Calculations on ordered Hf0.5Ti0.5Mo3 (Cmmm, orthorhombic) with MACE-MPA-0 (machine-learned potential) yield a lowest optical phonon at the zone centre (negative if imaginary) of 136.9 cm⁻¹.
Calculations on ZnLa3O (Pm-3m, cubic) (with the lattice vectors of MgLa3O) with vdW-DF2 yield a lowest optical phonon at the zone centre (negative if imaginary) of 77.03 cm⁻¹.
As measured, NaBiTi2O6 (alloy, R3c) has a refractive index of 2.321 (film, transmission fringes). Calculations on NaBiTi2O6 (Imm2) (on the lattice of NaBiHf2O6) with DFT (PBEsol) yield a lowest optical phonon at the zone centre (negative if imaginary) of -28.02 cm⁻¹, a mean electronic relative permittivity of 5.837 and a long-wavelength refractive index (mean over directions) of 2.416.
With DFT (PBEsol), we obtain for TaAlSi (Fdd2) a lowest optical phonon at the zone centre (negative if imaginary) of 97.29 cm⁻¹, an electron-phonon coupling constant λ of 0.322 and an electrons' mean free path at 300 K of 9.630 nm.
Calculations on MgLaNi2Bi2 (P-3m1) with DFT (PBEsol) yield a lowest optical phonon at the zone centre (negative if imaginary) of 57.37 cm⁻¹.
Calculations on Ti4CuTe8 (F-43m, cubic) with DFT (PBEsol) yield a lowest optical phonon at the zone centre (negative if imaginary) of 68.06 cm⁻¹.
With HSE06+D3, we obtain for SiH3Br (Cmc2_1, orthorhombic) a lowest optical phonon at the zone centre (negative if imaginary) of 35.74 cm⁻¹.
With DFT (PBEsol), we obtain for Al2ZrO5 (Cmcm, orthorhombic) ((001) in-plane biaxial strain of +1%, no out-of-plane cell relaxation) a lowest optical phonon at the zone centre (negative if imaginary) of 43.12 cm⁻¹, a mean electronic relative permittivity of 3.713 and a long-wavelength refractive index (mean over directions) of 1.927.
Calculations on K2SeI4 (I4/mmm) with DFT (PBEsol) yield a lowest optical phonon at the zone centre (negative if imaginary) of 28.95 cm⁻¹, a mean electronic relative permittivity of 4.591 and a long-wavelength refractive index (mean over directions) of 2.143.
Calculations on FeNi4 (Immm, orthorhombic) with MEAM (force field) yield a lowest optical phonon at the zone centre (negative if imaginary) of 129.2 cm⁻¹.
With DFT (PBEsol), we obtain for CaSb2SnO6 (R3, rhombohedral) a lowest optical phonon at the zone centre (negative if imaginary) of 66.14 cm⁻¹, a mean electronic relative permittivity of 4.484, a long-wavelength refractive index (mean over directions) of 2.117 and a birefringence (extraordinary less ordinary index) of -0.078.
With DFT-LDA, we obtain for Nb3Cu (Cmmm) a lowest optical phonon at the zone centre (negative if imaginary) of 89.86 cm⁻¹.
With PET-MAD-S 1.6+D3(BJ) (machine-learned potential), we obtain for ordered In0.25Al0.75S (P6_3mc, hexagonal) a lowest optical phonon at the zone centre (negative if imaginary) of 15.43 cm⁻¹.
With r2SCAN meta-GGA, we obtain for L12 TiPd3 (Pm-3m, cubic) ((001) in-plane biaxial strain of +2%, no out-of-plane cell relaxation) a lowest optical phonon at the zone centre (negative if imaginary) of 113.7 cm⁻¹.
With DFT (PBEsol), we obtain for Pd4NiCuSn2 (Pmmm, orthorhombic) (strained +1.5% in shear between [010] and [001]) a lowest optical phonon at the zone centre (negative if imaginary) of 90.84 cm⁻¹.
With PET-OMat-S (machine-learned potential), we obtain for HfTi2InC (P4/mmm, tetragonal) a lowest optical phonon at the zone centre (negative if imaginary) of 118.6 cm⁻¹.
Calculations on RhPt2Sn (P4/mmm, tetragonal) ([110] axis strained uniaxially by -2.4%) with HSE06 hybrid DFT yield a lowest optical phonon at the zone centre (negative if imaginary) of 107.0 cm⁻¹.
Calculations on Lu5TlWO12 (P1, triclinic) with r2SCAN meta-GGA yield a lowest optical phonon at the zone centre (negative if imaginary) of 70.18 cm⁻¹, a mean electronic relative permittivity of 4.611 and a long-wavelength refractive index (mean over directions) of 2.147.
With DFT (PBEsol), we obtain for ordered Cd0.75Zn0.25Se0.5Te0.5 (P3m1, trigonal) a lowest optical phonon at the zone centre (negative if imaginary) of 26.59 cm⁻¹, a mean lattice thermal conductivity at 300 K of 4.684 W/(m K), a lattice thermal conductivity across the c axis at 300 K of 4.863 W/(m K), a lattice thermal conductivity along the c axis at 300 K of 4.326 W/(m K) and a mean lattice thermal conductivity at 300 K with a single isotope of each element of 4.769 W/(m K).
Calculations on Ag2ZrCl6 (R-3, rhombohedral) (+2% (0001) biaxial strain) with PET-MAD-S 1.6+D3(BJ) (machine-learned potential) yield a lowest optical phonon at the zone centre (negative if imaginary) of 41.44 cm⁻¹.
With DFT-LDA, we obtain for beta-PbO2 (P4_2/mnm, tetragonal) a lowest optical phonon at the zone centre (negative if imaginary) of -29.08 cm⁻¹.
Calculations on Hf2Ti2Ru (R-3m, rhombohedral) with HSE06 hybrid DFT yield a lowest optical phonon at the zone centre (negative if imaginary) of 121.8 cm⁻¹.
Calculations on Al2RuCu (Fm-3m) with PET-OMat-S (machine-learned potential) yield a lowest optical phonon at the zone centre (negative if imaginary) of 154.3 cm⁻¹.
With r2SCAN meta-GGA, we obtain for FrNa2AsTe4 (I-42m, tetragonal) a lowest optical phonon at the zone centre (negative if imaginary) of 14.74 cm⁻¹.